ordered Sn0.5Ge0.5Se (Pmc21), +0.75% biaxial strain in the (001) plane by rev-vdW-DF2 → theoretical direct band gap 0.875 eV
AlGaO3 (R3m), +0.5% biaxial strain in the (0001) plane by LDA (remark: doubtful: it relaxed to a cell whose proportions differ from the given one's by over 8%) → theoretical band gap 2.87 eV [experiment: AlGaO3 (alloy, R-3c): band gap = 6.45 eV (film, XPS energy-loss onset)]
F6IMnP (Imma) by HSE06 → theoretical direct band gap 4.88 eV, crystallographic density D_x 3.07 g/cm^3
B2CaNi3 (P6422) by r2SCAN → crystallographic density D_x 6.13 g/cm^3, cohesive energy 5.10 eV/atom, Fermi-level density of states 0.30 per eV per atom
AlB2-type yttrium diboride (P6/mmm) by rSCAN → theoretical band gap 0.00 eV [experiment: band gap = 0 eV (metallic, no gap)]
D022 vanadium trialuminide, +1% biaxial strain in the (001) plane by r2SCAN → strain component in the direction normal to (001) -0.369 %
AuHf2 (I4/mmm), +2.4% biaxial strain in the (001) plane, other dimensions held by r2SCAN → resistivity–mean free path product in the basal plane 20.05 10⁻¹⁶ Ω m², ρλ product along [001] 35.66 10⁻¹⁶ Ω m², E_strained − E_unstrained 21.33 meV/atom, mean in-plane normal stress in the tension-positive convention 6.703 GPa
MnRh2Se4 (Fd-3m), transition: Néel by r2SCAN+rVV10 fit to orders → Weiss temperature θ from a fit to spin-configuration energies -326 K, width of the magnon spectrum from mapping the energies of magnetic orders onto a spin model 34 meV
EuPtIn4 (Cmcm) by r2SCAN → enthalpy of formation -0.64 eV/atom
4H-SiC:Ga,Ge ([Ga] = 10^19.5 cm⁻³, [Ge] = 10^20.7 cm⁻³, growth temperature 2200 °C, anion share 1) by HSE06 defect energies in mass action → log10 p (cm^-3) 17.49, solute supersaturation Δμ -0.0800 eV
TlSr2SbO6 (R-3) by r2SCAN → average electron effective mass 0.43 m_0
MgSiS3 (R-3) by PBEsol → crystallographic density D_x 2.804 g/cm^3, mean nearest-neighbour distance 2.338 Å, lattice parameter along the a axis 5.994 Å, unit-cell parameter c 16.96 Å, average distance from the S site to its 3 nearest neighbors 2.366 Å
BaSm2Te4 (Pnma) by HSE06 (remark: 4f levels left out) → theoretical direct band gap 1.34 eV
Fe2Ta (I4/mmm) by r2SCAN → enthalpy of formation -0.04 eV/atom [experiment: Fe2Ta (P63/mmc): formation enthalpy = -0.2 eV/atom]
Bi2CaS2Se2 (R-3m) by r2SCAN → enthalpy of formation -1.00 eV/atom
cubic nickel disulfide by PBE → cell volume per atom 14.8 Å³/atom [experiment: volume = 15.32 Å³/atom (295 K, diffraction)]
La2Ni2Y (R-3), no spin by r2SCAN → enthalpy of formation -0.24 eV/atom
CuMn3Zn4 (Im-3m), -2% biaxial strain in the (111) plane by PBE → theoretical band gap 0.00 eV
D019 Ti3Ga (P63/mmc) by PBE → enthalpy of formation -0.32 eV/atom
ordered Sn0.125Si0.875 (P-4m2), on the lattice of GeSi7 by PET-OMat-S (machine-learned potential) → isotropic shear modulus μ (Hill approximation) 49.36 GPa, Young's modulus (Voigt–Reuss–Hill average) 127.1 GPa, second-order elastic constant C11 174.3 GPa, second-order elastic constant C12 49.89 GPa, second-order elastic constant C13 75.60 GPa, second-order elastic constant C33 144.8 GPa
CN3Ti4 (Pm-3m) by PBEsol → lattice parameter along the a axis 4.225 Å, crystallographic density D_x 5.406 g/cm^3, mean nearest-neighbour distance 2.112 Å
I4Na2Zn (P21) by PBE → cell volume per atom 41.6 Å³/atom
InNa2O4Sc (R-3m) by r2SCAN+rVV10 → crystallographic density D_x 4.72 g/cm^3, cohesive energy 5.11 eV/atom
B2 AlIr, at 6 GPa by r2SCAN → electron-phonon resistivity at 300 K 3.0 micro-ohm cm
ferric oxide (Fe2O3) (Imm2) by PBE → crystallographic density D_x 3.32 g/cm^3, ΔE vs. competing phases 8 meV/atom, cohesive energy 5.11 eV/atom [experiment: Fe2O3 (R-3c): cohesive energy = 5.04 eV per atom (heats of formation); Fe2O3 (hematite, R-3c): density = 5.26 g/cm³ (from specific gravity)]
As4Ga4TeZn (Imm2) by the Wannier-Mott model (on r2SCAN's masses and permittivity) → Wannier exciton Bohr radius a_X 140.5 Å, exciton binding energy in the hydrogenic Wannier model 0.005 eV
SrCu (P63/mmc) by rev-vdW-DF2 → exfoliation energy 42.8 meV/Å²
AlAsB2N2 (Cm), on the lattice of AlB2N2P by HSE06 → theoretical band gap 2.11 eV
Pt3Zn2Ni (C2/m) by MACE-MPA-0 (machine-learned potential) → enthalpy of formation -0.40 eV/atom
CsCl-type MgY, +2.4% uniaxial strain along [110] by CHGNet 0.3.0 (machine-learned potential) → lowest zone-center optical phonon frequency (negative if imaginary) 144.4 1/cm
BaHgSrTe3 (Pnma) by the study of doping limits (r2SCAN+rVV10, against HSE06's band edges) → p-type pinning level E_pin − E_VBM -0.08 eV, n-type doping limit below the conduction band minimum 0.53 eV
osbornite (titanium nitride), at 7.5 GPa by WC → mean density of states in a window of roughly ±0.2 eV centred on E_F 0.393 states/eV per atom, mean Fermi velocity ⟨v_F⟩ 7.455 10⁵ m/s